First-principles data

According to r2SCAN+U+rVV10 shifted to the HSE06 gap, CoO<sub>2</sub> in #12 has a n(589 nm, E ⊥ ab) of 2.61, an index of refraction for a-polarized light (589 nm) of 3.46 and a refractive index for 589 nm light polarised parallel to the b-axis of 3.48. At the r2SCAN level, K<sub>3</sub>TlF<sub>4</sub> in #38 shows a m<sub>e</sub>* of 0.75 m_e. According to r2SCAN+rVV10, GaAlTe<sub>2</sub> in #160 has a formation energy from the elements of -0.44 eV per atom. According to r2SCAN with spin–orbit coupling, SmCdGa in P-62m (remark: The undoped crystal's own electrons and holes change the coefficient by 10 μV/K or more up to 10²⁰ per cm³ at 300 K, up to 10²¹ at 600 K and up to 10²¹ at 900 K, and the second set's often at heavier doping and lower temperature too. Those values, of which some even have their sign reversed, hang on the overlap, and on giving electrons and holes the same relaxation time. r2SCAN can close a real gap. In the DFT code and without spin-orbit coupling, HSE06 gives these bands no gap) has an undoped thermopower S at 300 K with relaxation time inversely proportional to the DOS of 0 μV K⁻¹, an undoped thermopower S at 600 K with relaxation time inversely proportional to the DOS of -2 μV K⁻¹ and an undoped thermopower S at 900 K with relaxation time inversely proportional to the DOS of -3 μV K⁻¹. At the r2SCAN level, Zr<sub>4</sub>NiSi in #97 shows a C<sub>11</sub> of 177 GPa, a C<sub>12</sub> of 106 GPa, a C<sub>13</sub> of 105 GPa, a C<sub>33</sub> of 131 GPa, a C<sub>44</sub> of 56.1 GPa and a C<sub>66</sub> of 19.2 GPa. According to r2SCAN, TiTaAlN in P-6m2 has a C<sub>11</sub> of 332 GPa, a C<sub>12</sub> of 141 GPa, a C<sub>13</sub> of 117 GPa, a C<sub>33</sub> of 350 GPa and a C<sub>44</sub> of 144 GPa. At the r2SCAN+U+rVV10 level, RbLiCoBr<sub>4</sub> in #11 shows a magnetic moment of 0.00 μB per atom. According to r2SCAN, Gd<sub>2</sub>Fe<sub>3</sub>Si<sub>5</sub> in #128 has a mean Bader basin volume V<sub>Bader</sub> of Gd of 16.0 Å^3, a mean Bader basin volume V<sub>Bader</sub> of Fe of 12.8 Å^3 and a mean Bader basin volume V<sub>Bader</sub> of Si of 15.6 Å^3. According to r2SCAN, Ti<sub>6</sub>AlSnC<sub>2</sub> in #225 has an a of 8.396 Å, a mass density of 5.128 g/cm^3 and an avg. NN distance r<sub>NN</sub> of 2.273 Å. At the G0W0 with spin-orbit coupling level, beta-Lu<sub>2</sub>Si<sub>2</sub>O<sub>7</sub> shows a computed band gap E<sub>g</sub> of 7.50 eV. In the lab, it shows an optical gap of 7.15 eV (10 K, exciton peak in synchrotron VUV luminescence excitation). At the r2SCAN level, SrRh2Ga3 in P6/mmm shows a density of states at the Fermi energy of 0.51 per eV per atom. At the r2SCAN level, Nb3Ni2Si in Fd-3m shows a mass density of 8.12 g/cm^3, a formation energy with respect to competing phases of 56 meV per atom, a cohesive energy per atom of 5.97 eV per atom and a DOS at the Fermi level of 0.71 per eV per atom. According to PBEsol, In<sub>2</sub>SbSe in #123 has a K<sub>0</sub> of 59 GPa. At the HSE06 level, AuSbTeO<sub>6</sub> in #163 shows a computed band gap E<sub>g</sub> of 0.48 eV. At the G0W0 with spin-orbit coupling level, Zn<sub>5</sub>TeS<sub>4</sub> in #160 shows a computed band gap E<sub>g</sub> of 1.28 eV. At the r2SCAN with HSE06 band edges level, a Sr-site vacancy (V<sub>Sr</sub>) in perovskite SrSnO<sub>3</sub> in #62 shows an E<sub>ZPL</sub> (electron capture, initial charge -1) of 2.21 eV, a Franck–Condon relaxation energy on electron trapping by the -1 charge state of 1.00 eV, an average phonon energy for electron capture in charge state -1 of 49 meV, a HR factor S, lower limit (e⁻ capture, charge state -1) of 20.3, a classical barrier for electron capture by multiphonon emission at a center of charge -1 of 0.36 eV and a photoluminescence peak energy for radiative recombination of a conduction-band electron with the defect in charge state -1 of 1.21 eV.